Computed values

## ZrHf4Co [P4/mmm]
PBEsol+DMFT results
Sommerfeld coefficient γ: 16.764 mJ/(mol K²)

## A15 Ti3Ir, +1.2% biaxial strain in the (001) plane
PBEsol+DMFT results
Sommerfeld coefficient γ: 15.564 mJ/(mol K²)
experiment: Ti3Ir (Pm-3n): Sommerfeld coefficient = 22.48 mJ/(mol K²) (from the heat capacity, on a polycrystal)